Reported measurements

Researchers measured V (Im-3m, 2 atoms per cell) and found that its volume of the unit cell is 27.71 Å³. Researchers measured PrP2H7O7 (P212121, 68 atoms per cell, diffraction) and found that its volume of the unit cell is 788.1 Å³. When Cs2NbCl6 (K2PtCl6 type, Fm-3m, Z = 4) is measured, the volume of the unit cell is 1096 Å³. When Al13Co4 (Pmn21, Z = 6, diffraction) is measured, the volume of the unit cell is 1455 Å³. Researchers measured FeS2 (pyrite, Pa-3, Z = 4) and found that its volume of the unit cell is 161 Å³. When YH18C3S3O18F9 (P63/m, 104 atoms per cell, diffraction) is measured, the volume of the unit cell is 1211 Å³. When Cu2Sb (P4/nmm, Z = 2, 295 K, powder XRD) is measured, the volume of the unit cell is 97.7 Å³. Researchers measured TmZn (CsCl type, Pm-3m, 2 atoms per cell, X-ray powder diffraction) and found that its volume of the unit cell is 43.43 Å³. When CeVO4 (I41/amd, Z = 4, powder) is measured, the volume of the unit cell is 355.8 Å³. When H18PtC6N6Cl2 (P21/c, Z = 2, 120 K, diffraction) is measured, the volume of the unit cell is 631.9 Å³. When Ga2LiRh (filled CaF2 type, Fm-3m, Z = 4) is measured, the volume of the unit cell is 216.8 Å³. Researchers measured As2O3 (cubic arsenolite, Fd-3m, 80 atoms per cell, powder X-ray diffraction) and found that its volume of the unit cell is 1353 Å³. Researchers measured SnO (tetragonal PbO (B10) type, P4/nmm, 4 atoms per cell) and found that its volume of the unit cell is 69.83 Å³. When Ba4Ru3O10 (Cmce, Z = 4, single crystal, 20 K, synchrotron single-crystal X-ray diffraction) is measured, the volume of the unit cell is 993.1 Å³. When Sr2FeMoO6 (rock-salt-ordered double perovskite, I4/m, 20 atoms per cell) is measured, the volume of the unit cell is 245.9 Å³. When NaLuP2S6 (P-1, Z = 2, 298 K, diffraction) is measured, the volume of the unit cell is 436.6 Å³.